{"compound": "Fe6Ni5Pt", "space_group": "Cmmm", "method": "r²SCAN", "cell volume per atom [A^3/atom]": 11.6}
{"compound": "YMgBi2", "space_group": "P4/nmm", "method": "r2SCAN+rVV10", "cell volume per atom [A^3/atom]": 27.6}
{"compound": "Na3GaB4O9", "space_group": "P2_1/m", "method": "r²SCAN", "cell volume per atom [A^3/atom]": 10.7, "expt.": "volume = 10.63 Å³/atom (293 K, diffraction)"}
{"compound": "NaLi3Cl2I2", "space_group": "C2", "method": "GGA-PBEsol", "cell volume per atom [A^3/atom]": 27.5}
{"compound": "VAs", "space_group": "I4_1md", "method": "PET-OMAD-S (machine-learned potential)", "cell volume per atom [A^3/atom]": 14.7}
{"compound": "Cs3AlP2", "space_group": "P2_1/c", "method": "r2SCAN+rVV10", "cell volume per atom [A^3/atom]": 37.3, "expt.": "volume = 37.80 Å³/atom (diffraction)"}
{"compound": "ordered Nb3Ga0.5Al0.5", "space_group": "P-6m2", "method": "MACE-MPA-0 (machine-learned potential)", "cell volume per atom [A^3/atom]": 17.4}
{"compound": "Sr3Ga3SbSi2O14", "space_group": "P321", "method": "r²SCAN", "cell volume per atom [A^3/atom]": 13.2}
{"compound": "CaB2SiO6", "space_group": "R-3", "system": "(11-20) plane strained biaxially by -1%", "method": "GGA-PBEsol", "cell volume per atom [A^3/atom]": 9.3}
{"compound": "Sr2Ir4AlSi3", "space_group": "P-4m2", "method": "r²SCAN", "cell volume per atom [A^3/atom]": 17.8}
{"compound": "Ba2YZrO6", "space_group": "C2/m", "method": "GGA-PBEsol", "cell volume per atom [A^3/atom]": 15.5}
{"compound": "AcRuCoO6", "space_group": "P312", "method": "PET-OMat-S (machine-learned potential)", "cell volume per atom [A^3/atom]": 13.4}
{"compound": "La2MgZn2", "space_group": "P4/mbm", "method": "r²SCAN", "cell volume per atom [A^3/atom]": 27.0}
{"compound": "BiSe2", "space_group": "C2/m", "method": "HSE06+D3", "cell volume per atom [A^3/atom]": 25.7}
{"compound": "Y2InGaN4", "space_group": "Amm2", "method": "GGA-PBEsol", "cell volume per atom [A^3/atom]": 15.5}
{"compound": "BaRuAs", "space_group": "P4/nmm", "system": "(001) plane strained biaxially by -2%", "method": "r²SCAN", "cell volume per atom [A^3/atom]": 28.5}
{"compound": "Na3VP3O9N", "space_group": "P213", "method": "r2SCAN+U", "cell volume per atom [A^3/atom]": 12.3, "expt.": "volume = 12.40 Å³/atom (298 K, diffraction)"}
{"compound": "alpha-AuO2F6", "system": "under 4 GPa", "method": "rVV10", "cell volume per atom [A^3/atom]": 11.7, "expt.": "AuO2F6 (P-1) at ambient pressure: volume = 13.06 Å³/atom (diffraction)"}
{"compound": "ZnSe", "space_group": "P6_3mc", "system": "starting from P63mc structure 1", "method": "GGA-PBEsol", "cell volume per atom [A^3/atom]": 22.4, "expt.": "ZnSe (F-43m): volume = 22.55 Å³/atom (diffraction)"}
{"compound": "Sr3Pd2Al4", "space_group": "C2/m", "method": "r²SCAN", "cell volume per atom [A^3/atom]": 25.5}
{"compound": "CrAs2", "space_group": "P63/mmc", "method": "MS2", "cell volume per atom [A^3/atom]": 16.8}
{"compound": "C18H12B2O4", "space_group": "P2_12_12", "method": "r2SCAN+rVV10", "cell volume per atom [A^3/atom]": 9.7}
{"compound": "InCu", "space_group": "Cmcm", "method": "PET-OMat-S (machine-learned potential)", "cell volume per atom [A^3/atom]": 18.0}
{"compound": "Cs4Ag3CuF12", "space_group": "Im-3m", "method": "r²SCAN", "cell volume per atom [A^3/atom]": 16.9}